DFT results

At the r2SCAN level, cubic InCu4Sc (F-43m) shows a phonon entropy Sph(50 K) of 16.8 J/(mol K), a phonon entropy Sph(100 K) of 65.4 J/(mol K), a phonon entropy Sph(200 K) of 147.0 J/(mol K), a phonon entropy Sph(298 K) of 202.2 J/(mol K), a phonon entropy Sph(600 K) of 303.6 J/(mol K) and a phonon entropy Sph(1000 K) of 379.2 J/(mol K).
At the r2SCAN+rVV10 level, tetragonal BeHgTe2 (I-42d) shows a phonon entropy Sph(50 K) of 33.6 J/(mol K), a phonon entropy Sph(100 K) of 71.2 J/(mol K), a phonon entropy Sph(200 K) of 123.2 J/(mol K), a phonon entropy Sph(298 K) of 158.0 J/(mol K), a phonon entropy Sph(600 K) of 224.0 J/(mol K) and a phonon entropy Sph(1000 K) of 274.4 J/(mol K).
According to r2SCAN, K2CO3 (P21/c) has a phonon entropy Sph(50 K) of 16.8 J/(mol K), a phonon entropy Sph(100 K) of 54.0 J/(mol K), a phonon entropy Sph(200 K) of 112.8 J/(mol K), a phonon entropy Sph(298 K) of 153.0 J/(mol K), a phonon entropy Sph(600 K) of 235.8 J/(mol K) and a phonon entropy Sph(1000 K) of 305.4 J/(mol K). Experimentally, it has a standard entropy of 155.5 J/(mol K) (298.15 K, evaluated compilation).
At the r2SCAN+U level, tetragonal CoZnMg6O8 (P4/mmm) shows a phonon entropy Sph(50 K) of 5 J/(mol K), a phonon entropy Sph(100 K) of 34 J/(mol K), a phonon entropy Sph(200 K) of 141 J/(mol K), a phonon entropy Sph(298 K) of 248 J/(mol K), a phonon entropy Sph(600 K) of 488 J/(mol K) and a phonon entropy Sph(1000 K) of 683 J/(mol K).
At the r2SCAN+rVV10 level, monoclinic W2CrTe2Se4 (Pc) shows a phonon entropy Sph(50 K) of 33.3 J/(mol K), a phonon entropy Sph(100 K) of 101.7 J/(mol K), a phonon entropy Sph(200 K) of 219.6 J/(mol K), a phonon entropy Sph(298 K) of 300.6 J/(mol K), a phonon entropy Sph(600 K) of 452.7 J/(mol K) and a phonon entropy Sph(1000 K) of 566.1 J/(mol K).
According to r2SCAN+U, monoclinic KCo(HCO2)3 (C2/c) has a phonon entropy Sph(50 K) of 22 J/(mol K), a phonon entropy Sph(100 K) of 78 J/(mol K), a phonon entropy Sph(200 K) of 181 J/(mol K), a phonon entropy Sph(298 K) of 255 J/(mol K), a phonon entropy Sph(600 K) of 414 J/(mol K) and a phonon entropy Sph(1000 K) of 559 J/(mol K).
According to r2SCAN+rVV10, RbMgAuSe2 (Cmme) has a phonon entropy Sph(50 K) of 52.0 J/(mol K), a phonon entropy Sph(100 K) of 105.5 J/(mol K), a phonon entropy Sph(200 K) of 177.5 J/(mol K), a phonon entropy Sph(298 K) of 224.5 J/(mol K), a phonon entropy Sph(600 K) of 309.5 J/(mol K) and a phonon entropy Sph(1000 K) of 372.5 J/(mol K).
At the r2SCAN+U level, trigonal Mn2SrF6 (P-31m) shows a phonon entropy Sph(50 K) of 25.2 J/(mol K), a phonon entropy Sph(100 K) of 78.3 J/(mol K), a phonon entropy Sph(200 K) of 178.2 J/(mol K), a phonon entropy Sph(298 K) of 253.8 J/(mol K), a phonon entropy Sph(600 K) of 400.5 J/(mol K) and a phonon entropy Sph(1000 K) of 513.0 J/(mol K).